trigonal Co9MoV2 (P-3m1, #164)
functional: HSE
calculated bandgap: 0.00 eV

tetragonal Ni5ZrSi (P4/mmm, #123)
functional: HSE
calculated bandgap: 0.00 eV

orthorhombic CrV3 (Immm, #71)
functional: r²SCAN
calculated bandgap: 0.00 eV

orthorhombic TlNaCsAs (Imm2, #44)
functional: HSE
calculated bandgap: 0.45 eV

orthorhombic Ba3SiS (Cmcm, #63)
functional: r2SCAN+rVV10
calculated bandgap: 0.00 eV

Cs2Pb2UTe6 (C2/m)
functional: HSE
calculated bandgap: 1.37 eV

orthorhombic Cs2P2SO5 (Imm2, #44), +1% biaxial strain in the (001) plane
functional: LDA
calculated bandgap: 3.94 eV

trigonal IrI3 (P-31m, #162)
functional: rVV10
calculated bandgap: 0.91 eV
experiment: IrI3 (C2/m): band gap = 1.49 eV (powder, 295 K, diffuse reflectance)

tetragonal CaB2C2 (I4/mcm, #140)
functional: HSEsol
calculated bandgap: 0.93 eV

LiAlTe2 (P-3m1)
functional: r2SCAN+SOC
calculated bandgap: 0.79 eV

tetragonal SnNaCs2OF5 (I4mm, #107)
functional: r²SCAN
calculated bandgap: 3.54 eV

PdHf11O24 (P1)
functional: HSE
calculated bandgap: 3.27 eV